DFT results

When Tl$_{2}$AgPu$_{3}$O$_{12}$ (#166) is calculated with r2SCAN+U, the magnetic moment is 0.06 μ_B/atom.
We ran AM05 on VMoF$_{6}$ (#148) (uniaxially strained by +2.25% along [11$\bar{2}$0]) and found that its magnetic moment is 0.62 μ_B/atom.
When Ni$_{3}$N (#182) is calculated with DFT (r2SCAN), the magnetic moment is 0.00 μ_B/atom.
When YScTe2 (Imm2) is calculated with r2SCAN+rVV10, the magnetic moment is 0.44 μ_B/atom.
We ran DFT (r2SCAN) on MgTi$_{4}$N$_{5}$ (#87) and found that its magnetic moment is 0.00 μ_B/atom.
When Sr$_{8}$As$_{3}$P$_{2}$ (#65) is calculated with r2SCAN+rVV10, the magnetic moment is 0.07 μ_B/atom.
When CeCuSe$_{2}$ (#14) is calculated with DFT (r2SCAN), the magnetic moment is 0.25 μ_B/atom.
When UCuAs$_{2}$ (#129) is calculated with DFT (r2SCAN), the magnetic moment is 0.61 μ_B/atom. Experimentally, UCuAs2 (P4/nmm) has a net moment of 0.318 μB/atom (by magnetic measurements, on a single crystal).
When L12 MnNi$_{3}$ (#221) (uniaxially strained by +2% along [001]) is calculated with r2SCAN+rVV10, the magnetic moment is 1.38 μ_B/atom. Measurements on unstrained MnNi3 (Cu3Au type, Pm-3m) find a saturation moment per atom of 1.1 μB (0 K, ordered).
When Sc$_{4}$Ag$_{3}$Zn (#123) is calculated with DFT (r2SCAN), the magnetic moment is 0.00 μ_B/atom.
When K3Mn5Al2Ge2O18 (P1) is calculated with r2SCAN+rVV10, the magnetic moment is 0.00 μ_B/atom.
We ran DFT (r2SCAN) on TiRu$_{3}$B$_{2}$ (#193) (remark: the magnetic order is undecided) and found that its magnetic moment is 0.04 μ_B/atom.